At the PBEsol level, MgHg2Be2ZnS6 [Cm] shows a volume of 19.6 A^3/atom.

According to r2SCAN with HSE06 band edges, Cl on O's site in ErBi2O4Cl [P4/mmm] (remark: further charges may be stable; 4f levels left out) has a (+1/0) charge transition level above the VBM of 2.44 eV and a (+1/0) charge transition level below the CBM of 0.01 eV.

At the r²SCAN level, a neutral Sm vacancy in SmCoGe [Pnma] (Sm-rich) shows a formation energy before relaxation of 3.44 eV and a change in the non-4f part of the net moment of 0.5 Bohr magnetons.

At the r²SCAN level, RhAu2Zn intermetallic [P4/mmm] shows a formation energy per atom of -0.15 eV atom⁻¹.

According to MS0, Ge substituting for Bi in Cs2Sr2AsBi [P4mm] (1 in 4) has a total spin magnetic moment of the cell of 1 Bohr magnetons and a largest local magnetic moment (spin contribution) of 0.267 Bohr magnetons.

According to r2SCAN+rVV10, Sn5Se4 (tin selenide) [P2_1/c] has a K0 of 28 GPa.

According to r²SCAN, Sc2Cr2C3 [C2/m] (remark: metallic, and in good metals electrons carry most of the heat) has a Pugh's ratio B/G of 1.82, a longitudinal elastic wave velocity (vl) of 7.99 km s⁻¹, a sound velocity vT (shear mode) of 4.50 km s⁻¹, an average sound velocity of 5.01 km s⁻¹, a Debye temperature of 656 K and a minimum lattice contribution to the thermal conductivity of 1.8 W/m·K.

At the r2SCAN with the coupling to phonons level, Ca2Pd3 intermetallic [R-3m] (spin-orbit: if heavy) shows a r2SCAN electronic specific heat coefficient γ, including any spin-orbit correction of 7.14 mJ/(mol K²).

According to r2SCAN+rVV10, a bct In(101)/cuprite Cu2O(111) stack (remark: this method failed a lab check: work of separation) has an ideal work of separation (W_sep) of 1.28 J/m2.

At the PBEsol+SOC level, Mn2Cu9Sb (manganese copper antimonide) [P4/mmm] (P = 3 GPa) shows a total magnetic moment per atom of 0.68 μ_B/atom.

At the r²SCAN level, Ag2AuZn8 intermetallic [C2/m] shows an interband contribution to ε2 at 0.5 eV of 103, an interband contribution to ε2 at 0.75 eV of 66, an interband contribution to ε2 at 1 eV of 51, an interband contribution to ε2 at 1.25 eV of 38, an interband contribution to ε2 at 1.5 eV of 34 and an interband contribution to ε2 at 2 eV of 26.

At the DSH level, GeO4Ti [Cmmm] shows a calculated largest Eg near the Fermi energy of 3.904 eV and a calculated energy gap between occupied and unoccupied states of 3.904 eV.

According to LDA, ordered Hg0.5Zn0.5S [I-42d] (P = 4.5 GPa) has a lowest ω_opt(Γ) (< 0 if imaginary) of -27.97 cm-1.

At the r²SCAN level, AgCd2AlTe4 (silver cadmium aluminum telluride) [I-42m] (P = 4.5 GPa) shows a volume of 30.3 A^3/atom.

According to r²SCAN, Cs2W(O2)4 (cesium tetraperoxotungstate) [P2_1/c] has an n-type DOS effective mass of 11 m_e, an effective density of states in the conduction band at 300 K of 9.6e+20 cm⁻³, an energy separation to the next conduction band of 0.00 eV, a hole DOS effective mass of 22 m_e, an effective DOS Nv (T = 300 K) of 2.6e+21 cm⁻³ and an E(VB) − E(VB−1) of 0.00 eV.

According to HSE06, a N-for-S substitution (N_S) in ordered YTe0.5S0.5 [P6_3/mmc] (substituted fraction x = 1/8) has a ΔE_sub of 1.59 eV.

According to r²SCAN, the (001) face of Rb2HfO3 (rubidium hafnium oxide) [P2_1] has a specific surface energy of 0.24 J/m2.

At the r2SCAN+U level, BrCCe4Cl2I2 [C2/m] (remark: One compound that might be among its lowest competing phases, Ce10C4I15 (structure by analogy, space group P-1, with 29 atoms in its primitive cell), went uncalculated, so the energy above the hull may be too low) shows a hull distance of 4 meV per atom.

At the r2SCAN+U level, Li3Fe3O8 [C2/m] shows a total magnetic moment per atom of 0.79 μ_B/atom.

At the r²SCAN level, Sr3Ni2Cu4P6 (strontium nickel copper phosphide) [Immm] shows a shear modulus G of 50 GPa and an elastic modulus of 125 GPa.

According to r2SCAN+U+rVV10, YCu2Cl6 [P-1] has a volume of 24.3 A^3/atom.

According to r²SCAN, ScCo6Ga6 intermetallic [Immm] has a partial DOS of Sc 3d states at EF per eV and Sc atom of 0.66, a partial DOS of Co 3d states at EF per eV and Co atom of 0.67, a partial DOS of Ga 4s states at EF per eV and Ga atom of 0.031 and a partial DOS of Ga 4p states at EF per eV and Ga atom of 0.22.

At the r²SCAN level, TaVPt8 intermetallic [Cmmm] (with the lattice vectors of ZrTaPt8) (remark: doubtful: the average over energy may be far from the value at the Fermi level itself, and can even change the other way) shows a D(E) averaged from about 0.2 eV below to about 0.2 eV above EF of 1.162 states/eV per atom.

At the HSE06 level, NaAgBaMnV2O8 [P3m1] shows a largest local magnetic moment (spin contribution) of 4.502 Bohr magnetons.

According to WC, LuGa2AlO6 (lutetium gallium aluminum oxide) [R-3] (remark: doubtful: it includes the strain energy of another functional's geometry) has a formation energy per atom of -2.67 eV atom⁻¹.

According to r2SCAN+rVV10, Cm2SiCl2 [P-3m1] has a volume of 27.3 A^3/atom.

According to HSE06, 1T-Li2MnO2 has a calculated VBM–CBM gap of 4.32 eV.

According to r²SCAN, tetragonal scheelite BVO (temp. 300 K) has a cutoff frequency for 50% of the phonon heat transport of 129 cm-1 and a cutoff frequency for 90% of the phonon heat transport of 374 cm-1.

At the MACE-MPA-0 (machine-learned potential) level, Pb4MgS5 (lead magnesium sulfide) [R-3m] shows a lowest ω_opt(Γ) (< 0 if imaginary) of 27.05 cm-1.

At the r2SCAN+rVV10 level, 2H-gallium(II) sulfide shows a hull distance of 0.0 meV per atom, an atomization energy per atom of 3.83 eV atom⁻¹ and a theoretical density of 3.93 g/cm³. In the lab, GaS (P63/mmc) shows a density of 3.86 g/cm³ (hexagonal (lamellar)).

At the LDA level, orthorhombic PdSn shows a volume of 18.7 A^3/atom. Experimentally, it has a volume of 18.74 Å³/atom (diffraction).

According to r²SCAN, MnSc3Hf3N8 (manganese scandium hafnium nitride) [R-3m] has a fractional change in magnetic moment per fractional change in volume of 0.47 and a hydrostatic bulk modulus of 224 GPa.